When CuAsSe2 (Pnma) is calculated with r2SCAN+rVV10, the density ρ is 5.66 g/cm^3, the formation energy with respect to competing phases is 23 meV atom⁻¹ and the E_coh is 3.29 eV/atom.
We ran r2SCAN meta-GGA on the Fe-Co compound FeCo3 (#123) and found that its per-axis rms displacement of Fe atoms from equilibrium at 298 K is 0.059 angstrom and its per-axis rms displacement of Co atoms from equilibrium at 298 K is 0.063 angstrom.
We ran r2SCAN meta-GGA on Cr4Se3S3 (R3) and found that its per-axis rms displacement of Cr atoms from equilibrium at 0 K is 0.042 angstrom, its per-axis rms displacement of Se atoms from equilibrium at 0 K is 0.039 angstrom and its per-axis rms displacement of S atoms from equilibrium at 0 K is 0.048 angstrom.
When ilmenite potassium metaantimonate is calculated with r2SCAN+rVV10, the LTC in the direction of easiest heat flow at room temperature from the phonon Boltzmann equation at the r2SCAN level is 8.57 W/(m K).
When Ag2CuAsTe4 (#82) is calculated with DFT-LDA (remark: doubtful: it includes the strain energy of another functional's geometry), the enthalpy of formation is 0.1 eV/atom.
When KHoS2 (R-3m) is calculated with r2SCAN+rVV10, the bulk modulus B is 51 GPa.
We ran r2SCAN with the coupling to phonons on Mg2BC (R3m) (spin-orbit: if heavy) and found that its r2SCAN electronic specific heat coefficient γ, including any spin-orbit correction is 3.50 mJ/(mol K²).
In the lab, ZrCoSb (F-43m) shows a Debye temperature of 392 K (polycrystal, from elastic constants, from speeds of sound). When half-Heusler ZrCoSb is calculated with r2SCAN meta-GGA, the ω_max is 288 cm^-1, the highest LO phonon frequency at Γ is 288 cm^-1, the average phonon wavenumber is 185 cm^-1, the first-moment Debye temperature is 354 K, the largest gap in the vibrational density of states (VDOS) is 0 cm^-1 and the ZPE is 34.3 meV atom⁻¹.
When the L10 PdAg (100) surface (#123) is calculated with r2SCAN meta-GGA, the work function Φ is 4.7 eV.
When SrAgScSe3 (strontium silver scandium selenide) (#62) is calculated with r2SCAN meta-GGA, the energy above the convex hull is 16 meV atom⁻¹, the E_coh is 4.35 eV/atom and the density ρ is 5.43 g/cm^3.
Experiment gives HfN (Fm-3m) a band gap of 0 eV (a metal, no gap). We ran r2SCAN meta-GGA on HfN (P63/mmc) and found that its calculated band gap is 0.0 eV.
We ran MEAM (force field) on D03-ordered triiron aluminide and found that its volume is 12 Å³/atom.
We ran r2SCAN+rVV10 on Ca3AlSb3 (Pnma) and found that its elastic constant C11 is 75.2 GPa, its elastic constant C12 is 31.2 GPa, its elastic constant C13 is 24.2 GPa, its elastic constant C22 is 91.4 GPa, its elastic constant C23 is 22.4 GPa and its elastic constant C33 is 67.9 GPa.
We ran r2SCAN+rVV10 with HSE06 band edges on ScOBr on Mo0.5W0.5Te2 (remark: this method failed a lab check: barrier for holes) and found that its VBO (Mo0.5W0.5Te2 − ScOBr) is 3.25 eV.
We ran r2SCAN meta-GGA on the La-Ir-Pd-Ga compound La2IrPd3Ga4 (#115) and found that its hyperbolic window width is 0.00 eV and its mean ε2 over 800–2500 nm (interband only, no Drude term) is 41.
When Y4PtS3 (yttrium platinum sulfide) (#65) is calculated with r2SCAN meta-GGA, the ε1 at 633 nm is 1.7 and the imaginary part of the dielectric constant at a wavelength of 633 nm is 6.5.